First-principles data

r2SCAN meta-GGA gives tetragonal Hg2Pd3Na3 (I-42d) an E_form of -0.22 eV per atom.

Measurements on bulk HfSe1.5S0.5 (alloy, P-3m1) find a band gap of 1.35 eV (300 K, optical absorption edge). PBE0@PBE gives a sheet of monoclinic ordered HfSe1.5S0.5 (Cm) (2 layers) a calculated minimum direct band gap of 1.987 eV.

In the lab, unstrained AlP (F-43m) shows a smallest direct gap of 3.6 eV (298 K, at zone centre). DFT (PBE) gives zinc-blende aluminum phosphide (F-43m) (+2.4% biaxial strain in the (001) plane, other dimensions held) a calculated minimum direct band gap of 2.790 eV.

r2SCAN meta-GGA gives tetragonal Ga8CeRb (I4_1/amd) an E_form of -0.33 eV per atom.